First-principles data

Within HSE06, the (1 1 0) surface plane of Al4CuCoRu2 (space group P4mm) (d_slab = 10.5 Å) is found to have a net spin moment of 0.12 μ_B/atom.

GaIn2TlBr4 (space group P2/m) was studied in HSE06, where its computed E_g equals 1.77 eV.

Within HSE03, InPd5Sc6 (space group C2/m) is found to have a density of states within about 0.4 eV of the Fermi energy of 0.552 states/eV per atom.

Within r2SCAN+rVV10, Fe2P-type BaCl2 is found to have a mean atomic volume of 28.8 Å^3/atom. In the lab, BaCl2 (Fm-3m) shows a volume of 32.95 Å³/atom (diffraction).

Within an optimally tuned hybrid (PBE-based), anti-Ruddlesden–Popper Ca4As2O is found to have a tuned short-range Fock exchange fraction α of 31.8 % and a WF spread Ω for the orbital used to tune the hybrid of 3.17 Å².

Within r2SCAN, AgPdMgSr (space group R3m) is found to have a Fermi-level density of states of 0.37 per eV per atom.

Within r2SCAN with HSE06 band edges, a Te vacancy defect in Li8N2Te (space group I41md) (defect formation energy minimized over growth conditions) is found to have a defect formation energy at mid-gap of 0.57 eV.

Within r2SCAN, Fe6La2SrSi6 (space group I4/mmm) is found to have a ρ of 5.56 g/cm3, a ΔE vs. competing phases of 57 meV/atom, an E_coh per atom of 4.78 eV per atom and a density of states at the Fermi energy of 0.48 per eV per atom.

Within r2SCAN with HSE06 band edges, Al-site Ti in Al4Ba3O9 (space group P-1) (crystallographic site 2i, (x, y, z) = (0.26, 0.72, 0.43)) (remark: further charges may be stable) is found to have a no. of unpaired e⁻ (charge +1) of 0.00 and a no. of unpaired e⁻ (charge 0) of 1.

NaK2H2F (space group Cm) (biaxial ε_∥ = -1.2%, (001) plane) was studied in r2SCAN, where its computed E_g equals 3.85 eV.

MnSbSe2I (space group C2/m) was studied in r2SCAN+rVV10, where its band center ε_4p − E_VBM of occupied Se states equals -2.96 eV, its occupation n_5p per I atom equals 5.5 and its band center ε_5p − E_VBM of occupied I states equals -2.35 eV.

Within r2SCAN, an isolated Zr solute atom in Cu2Sr2O5 (space group Pbam) (remark: it replaces Sr; with a chemical potential of -5.33 eV for the replaced atom) is found to have an enthalpy of solution from the pure element of -9.92 eV.

TmIrSn (space group P-62m) was studied in r2SCAN, where its CIE 1976 lightness equals 71, its CIELAB a* (+ red, − green) equals -1, its yellowness (b*) equals -7 and its CIELAB chroma equals 7.

Within r2SCAN+rVV10, CsTmCoS3 (space group Cmcm) (remark: 4f levels left out) is found to have a computed E_g of 1.01 eV.

Within r2SCAN, Ta2GeC (space group R3m) is found to have a R(450 nm) of 46 %, a R(550 nm) of 49 %, a R(633 nm) of 55 % and a R(650 nm) of 56 %.

FeGa2BiO6 (space group R3) (same cell size and shape as BiIn2FeO6) was studied in TASK, where its largest local magnetic moment (spin contribution) equals 4.199 Bohr magnetons.

Within r2SCAN, the (0 1 0) surface plane of SnPbS2 (space group C2/m) (d_slab = 4.1 Å) is found to have a VBM depth below vacuum of 4.92 eV.

Within r2SCAN + spin-orbit coupling, electrons in Ba2SnSbP (space group P21/m) (remark: The undoped crystal's own electrons and holes change the coefficient by 10 μV/K or more up to 10¹⁸ per cm³ at 300 K, up to 10¹⁹ at 600 K and up to 10²⁰ at 900 K, and the second set's often at heavier doping and lower temperature too. Those values hang on the gap, and on giving electrons and holes the same relaxation time. r2SCAN usually makes a gap too narrow. HSE06 gives these bands a gap of 0.23 eV) is found to have a thermopower S with 1e+18 carriers/cm³ at 900 K of -88 uV/K, a thermopower S with 1e+19 carriers/cm³ at 900 K of -102 uV/K and a thermopower S with 1e+20 carriers/cm³ at 900 K of -131 uV/K.

C36H30N4 (space group P-1) was studied in rVV10, where its min. optical phonon freq. at Γ (imag. as negative) equals 48.65 cm-1.

KNbO8P2 (space group P21/c) was studied in r2SCAN (remark: without LO-TO splitting), where its highest phonon wavenumber at q = 0 (without LO–TO splitting) equals 1291 cm-1.

Within r2SCAN+rVV10, Cd3K2Te4 (space group Pnma) is found to have a mean atomic volume of 34.6 Å^3/atom.

UCa2O5 (space group P21/c) was studied in HSE06, where its valence-band N_v*K* at the HSE06 level equals 0.6, its hole mass m_h along the lowest-mass direction with the HSE06 hybrid functional equals 7.62 mₑ, its largest principal hole effective mass (HSE06) equals 18.26 mₑ, its HSE06 minimum direct VB1–VB2 splitting near the VBM equals 0.00 eV, its assured hole complexity factor calculated with the HSE06 hybrid functional equals 0.4 and its assured valence-band density of states effective mass at the HSE06 level equals 4.14 mₑ.

A neutral La vacancy defect in Mn2La3Sb3O14 (space group R-3m) (La-rich) was studied in r2SCAN+U, where its energy of formation equals 9.71 eV.

Within the RPA on two polymorphs, SrO2 (space group Immm) is found to have a RPA correction to the energy relative to the starting structure of 0.0 meV/atom and a RPA relative energy (starting structure as zero) of 0.0 meV/atom.